Computed values

With DFT (r2SCAN), we obtain for Ti4VC5 [R-3m, no. 166] a mean atomic volume of 10 Å³ per atom.
With DFT-PBEsol, we obtain for Zr2CoAs2 [P63/mmc] a mean atomic volume of 17 Å³ per atom.
With DFT (r2SCAN), we obtain for Th3HgC [Pm-3m] a mean atomic volume of 26 Å³ per atom.
With DFT-PBEsol, we obtain for MgCu5S3Te3 [P3m1, no. 156] a mean atomic volume of 21 Å³ per atom.
With DFT (r2SCAN), we obtain for ThRuSi3 [I4mm, no. 107] a mean atomic volume of 18 Å³ per atom.
With GFN1-xTB (tight binding), we obtain for ZnTi2O4 [Fd-3m] (-2% biaxial strain in the (111) plane) a mean atomic volume of 10 Å³ per atom.
Calculations on a random alloy of Ni0.625Ge0.375O [Fm-3m] with r²SCAN+U (remark: The cell didn't keep the structure that is given, since its atoms moved up to 1.1 Å from their sites and it was strained by 5%, so its values are those of a distorted form) yield a mean atomic volume of 11 Å³ per atom.
With DFT (r2SCAN), we obtain for Ti6Al2O [Fm-3m, no. 225] a mean atomic volume of 15 Å³ per atom.
Calculations on FeSc2Ga2O6N [P6_3mc, no. 186] with r²SCAN+U yield a mean atomic volume of 11 Å³ per atom.
Calculations on K2HfO3 [Immm, no. 71] with r²SCAN+rVV10 yield a mean atomic volume of 15 Å³ per atom.
Calculations on CdZnPb2Bi4 [I-4] with PET-OMAD-S (machine-learned potential) yield a mean atomic volume of 37 Å³ per atom.
With DFT (r2SCAN), we obtain for Hf5Hg3N3 [P3m1] a mean atomic volume of 16 Å³ per atom.
Calculations on Li4OBr2 [I4/mmm] with optPBE-vdW yield a mean atomic volume of 15 Å³ per atom.
Experiment gives AuCu3 (Pm-3m) a volume of 13.08 Å³/atom (diffraction). With DFT (LDA), we obtain for auricupride (AuCu3) a mean atomic volume of 12 Å³ per atom.
With DFT (r2SCAN), we obtain for CaNiGaSi [R3m, no. 160] a mean atomic volume of 18 Å³ per atom.
When Mg (P63/mmc) is measured, the volume is 23.79 Å³/atom (diffraction). With DFT (r2SCAN), we obtain for hexagonal close-packed magnesium metal a mean atomic volume of 23 Å³ per atom.